ZrB₁₂ (Fm3̄m, No. 225)
functional: r2SCAN with the coupling to phonons
linear specific heat coefficient at the r2SCAN level: 4.93 mJ/(mol K²)
expt.: Sommerfeld coefficient = 4.4 mJ/(mol K²) (at low temperatures, from the heat capacity, on a single crystal)

rock-salt VC (Fm-3m)
functional: r2SCAN with the coupling to phonons
linear specific heat coefficient at the r2SCAN level: 5.02 mJ/(mol K²)
expt.: Sommerfeld coefficient = 3.14 mJ/(mol K²) (nearly stoichiometric, composition closest to 1:1)

beta-Ta (P4₂/mnm, No. 136)
functional: r2SCAN with the coupling to phonons
linear specific heat coefficient at the r2SCAN level: 3.53 mJ/(mol K²)
expt.: Ta (Im-3m): Sommerfeld coefficient = 6.2 mJ/(mol K²)

hexagonal TaSi₂
functional: r2SCAN with the coupling to phonons
linear specific heat coefficient at the r2SCAN level: 2.92 mJ/(mol K²)
expt.: Sommerfeld coefficient = 3.21 mJ/(mol K²) (low-temperature specific heat)